First-principles data

r²SCAN gives GdFeB4 (Pbam) an average volume per atom of 9.8 Å3/atom.
r²SCAN predicts that SrAu<sub>6</sub>Ge<sub>2</sub> (No. 12) has an average volume per atom of 20.9 Å3/atom.
When KInS2 (C2/c) is measured, the volume is 27.91 Å³/atom (diffraction). r²SCAN0 gives KInS<sub>2</sub> (No. 15) an average volume per atom of 28.1 Å3/atom.
r²SCAN gives Pd5In2Al (Pbam) an average volume per atom of 15.9 Å3/atom.
SevenNet-0 (machine-learned potential) gives RuNi2Si2 (I4/mmm) an average volume per atom of 12.6 Å3/atom.
HSE gives Sr<sub>3</sub>BaS<sub>4</sub> (No. 123) an average volume per atom of 29.0 Å3/atom.
Experimentally, unstrained W (Im-3m) has a volume of 15.85 Å³/atom (298 K, diffraction). GFN1-xTB (tight binding) gives bcc W (under uniaxial strain of -1.5% in the [111] direction) an average volume per atom of 17.0 Å3/atom.
r²SCAN+rVV10 predicts that Y<sub>2</sub>OTe<sub>2</sub> (No. 12) has an average volume per atom of 24.4 Å3/atom.
r²SCAN gives LaPd<sub>4</sub>Ga<sub>2</sub> (No. 136) an average volume per atom of 17.7 Å3/atom.
PET-OMat-S (machine-learned potential) gives SnSi7 (Pmm2) an average volume per atom of 22.0 Å3/atom.
r²SCAN predicts that Fr<sub>8</sub>Hg<sub>2</sub>AsP<sub>3</sub> (No. 6) has an average volume per atom of 48.1 Å3/atom.
GGA-PBEsol predicts that CuFeBi (P4/nmm) (+0.8% uniaxial strain along [001]) has an average volume per atom of 16.9 Å3/atom.